HSE06 predicts that Sr2RhHfO6 in C2/m, #12 has a sizes of the largest moments within atomic spheres (Rh) of 0.59 μB.
r2SCAN + spin-orbit coupling gives Bi2Se2S in Immm, #71 (remark: The undoped crystal's own electrons and holes change the coefficient by 10 μV/K or more up to 10¹⁹ per cm³ at 300 K, up to 10²⁰ at 600 K and up to 10²⁰ at 900 K, and the second set's often at heavier doping and lower temperature too. Those values, of which some even have their sign reversed, hang on the gap, and on giving electrons and holes the same relaxation time. r2SCAN usually makes a gap too narrow. HSE06 gives these bands a gap of 0.10 eV) a undoped carriers of each sign (300 K) of 1.1e+18 per cm³, a undoped carriers of each sign (600 K) of 1e+19 per cm³ and a undoped carriers of each sign (900 K) of 3.7e+19 per cm³.
r2SCAN+rVV10 shifted to the HSE06 gap gives Hg4CdAs2I4 in P2_1, #4 a refractive index at 589 nm (at 17° from a) of 2.91, a refractive index at 589 nm (along b) of 2.95 and a refractive index at 589 nm (at 42° from c) of 3.02.
r2SCAN predicts that Al5O6(BO3) in Cmc2_1, #36 (for T = 600 K) has a median free path (heat carriers) of 25 nm, a median speed (heat carriers) of 4.9 km/s and a median lifetime (heat carriers) of 3.9 ps.
PET-OMAD-S (machine-learned potential) predicts that cubic CsK2Sb has a bulk modulus of 14 GPa.
LDA gives As substituting for Se (site 1 of 2) in SrCa5Se6 in C2/m (1 in 18) (remark: doubtful: the moment doesn't fit the electron count, so bands are partly filled on this k-mesh) a net spin moment of the cell of 0.760 μB and a largest spin moment on one atom of 0.201 μB.
MACE-MPA-0 (machine-learned potential) gives NiPdAu2In8 in I4/mmm, #139 (fixed NiPdAu2Sn8 cell) a lowest optical phonon at the zone centre (negative if imaginary) of 50.40 cm⁻¹.
r2SCAN gives BiSc6S3 in P2_1/m, #11 a nearest neighbours (Sc–S) of 2.45 Å and a nearest neighbours (Bi–Sc) of 3.11 Å.
r2SCAN predicts that La5In3Br in P63/mcm has a mean Bader basin volume (La) of 27.4 Å³, a mean Bader basin volume (In) of 41.9 Å³ and a mean Bader basin volume (Br) of 28.3 Å³.
HSE06 gives NaCdInCl6 in P-31c, #163 a theoretical least direct gap of 4.94 eV and a theoretical band gap with spin-orbit coupling of 4.91 eV.
r2SCAN+rVV10 predicts that (NH4)2S5 in P21/c has an energy above hull of 0.0 meV/atom, a cohesive energy of 3.21 eV/atom and a density of 1.70 g/cm³.
r2SCAN predicts that Ca2LaGaS5 in Cmc2_1, #36 has a density of 3.64 g/cm³, an energy above competing phases of 52 meV/atom and a cohesive energy of 4.84 eV/atom.
TASK gives InS in Pnnm, #58 a theoretical band gap of 2.34 eV. Measurements on it find a band gap of 2.07 eV (orthorhombic, 4.2 K).
PBEsol predicts that L10 CoPt has a net moment of 1.10 μB per atom. Measurements on it find a net moment of 1.2 μB/atom.
r2SCAN + spin-orbit coupling predicts that holes in AgCu2VSe4 in P-42m (remark: The undoped crystal's own electrons and holes change the coefficient by 10 μV/K or more up to 10¹⁹ per cm³ at 900 K, and the second set's often at heavier doping and lower temperature too. Those values hang on the gap, and on giving electrons and holes the same relaxation time. r2SCAN usually makes a gap too narrow. HSE06 gives these bands a gap of 1.59 eV) has a Seebeck coefficient at 600 K (doping 1e+18 per cm³) of 647 μV/K, a Seebeck coefficient at 600 K (doping 1e+19 per cm³) of 453 μV/K, a Seebeck coefficient at 600 K (doping 1e+20 per cm³) of 262 μV/K and a Seebeck coefficient at 600 K (doping 1e+21 per cm³) of 105 μV/K.
HSE06 gives NaCo2InF8 in Cmmm, #65 a sizes of the largest moments within atomic spheres (Co) of 2.65 μB.
r2SCAN predicts that Ba2Au4InSn3 in P-4m2, #115 has a states at the Fermi level per eV per atom of its element (Ba 5d) of 0.51, a states at the Fermi level per eV per atom of its element (Au 5d) of 0.10, a states at the Fermi level per eV per atom of its element (In 5s) of 0.098, a states at the Fermi level per eV per atom of its element (In 5p) of 0.50, a states at the Fermi level per eV per atom of its element (Sn 5s) of 0.049 and a states at the Fermi level per eV per atom of its element (Sn 5p) of 0.54.
r2SCAN+U predicts that double perovskite Ca2CoTeO6 has a gap slope with pressure of 20.8 meV/GPa, a theoretical gap slope with log volume of -3.06 eV, a theoretical least direct gap slope with log volume of -3.06 eV, a log moment slope with log volume of 0.02 and a hydrostatic bulk modulus of 147 GPa.
r2SCAN gives Y12Co5In in Immm, #71 a states at the Fermi level per eV per atom of its element (Y 4d) of 0.61, a states at the Fermi level per eV per atom of its element (Co 3d) of 0.47, a states at the Fermi level per eV per atom of its element (In 5s) of 0.021 and a states at the Fermi level per eV per atom of its element (In 5p) of 0.44.
a dielectric-dependent hybrid + spin-orbit coupling gives the LaInO3/PbSnO3 heterojunction, coherently strained to (001)-oriented LaInO3 a hole barrier from the first layer into the second of -0.458 eV, a theoretical first layer's gap of 4.780 eV and a theoretical second layer's gap of 2.993 eV.
r2SCAN predicts that Ti9ZnGa2 in P4/mmm, #123 has a shear modulus of 63.7 GPa, a Young's modulus of 161 GPa, a Poisson ratio of 0.26, a density of 5.44 g/cm³, a hydrostatic bulk modulus of 112 GPa and a universal anisotropy index of 0.68.
r2SCAN+rVV10 gives La2CuScTe5 in Cmc2_1, #36 an energy above hull of 2 meV/atom, a cohesive energy of 4.73 eV/atom, a density of 6.52 g/cm³ and a formation energy with spin-orbit coupling of -1.467 eV/atom.
r2SCAN gives Au6SiBi2 in Fm-3m, #225 a plasma frequency of 6.94 eV, a rms Fermi velocity of 9.99 ×10⁵ m/s and a resistivity times mean free path of 10.4 ×10⁻¹⁶ Ω m².
r2SCAN predicts that Cr2MnP in I-4, #82 (non-spin-polarized) has a volume of 11.1 Å³ per atom.